Laboratory data

SrRuO3 (Pnma, Z = 4, diffraction) was studied experimentally, and its volume of the unit cell equals 242 Å³. Li2CN2 (I4/mmm, 10 atoms per cell, diffraction) was studied experimentally, and its volume of the unit cell equals 118 Å³. Cu3VS4 (cubic, P-43m, 8 atoms per cell, primitive cell) was studied experimentally, and its volume of the unit cell equals 155 Å³. As measured, Ta2S2C (tetradymite type, R-3m, hexagonal axes, 15 atoms per cell, high-temperature phase) is found to have a volume of the unit cell of 238 Å³. Cs2MgCl4 (Pnma, Z = 4, single crystal, single-crystal X-ray diffraction) was studied experimentally, and its volume of the unit cell equals 972 Å³. NaFe2Mo3O12 (P-1, Z = 2, 293 K, diffraction) was studied experimentally, and its volume of the unit cell equals 517 Å³. RaS (Fm-3m, Z = 4) was studied experimentally, and its volume of the unit cell equals 284 Å³. Pu3Zn22 (I41/amd, 100 atoms per cell, diffraction) was studied experimentally, and its volume of the unit cell equals 1660 Å³. As measured, Cs3Cu2I5 (Pnma, Z = 4, diffraction) is found to have a volume of the unit cell of 1700 Å³. As measured, NaCrS2 (CsCl2I type, R-3m, hexagonal axes, Z = 3) is found to have a volume of the unit cell of 211 Å³. As measured, BaB2O4 (R3c, hexagonal axes, 126 atoms per cell, 153 K, diffraction) is found to have a volume of the unit cell of 1730 Å³. As measured, Ta2C (P-3m1, 3 atoms per cell, experimental value quoted from Bowman) is found to have a volume of the unit cell of 41 Å³.